According to DFT (r2SCAN), As2O5 (C2/c) has a mean atomic volume of 11.5 Å3/atom. In the lab, As2O5 (P212121) shows a volume of 12.07 Å³/atom (diffraction). At the r²SCAN+rVV10 level, copper magnesium vanadium oxide (Cu3Mg2VO6) (C2/m) shows a mean atomic volume of 10.8 Å3/atom.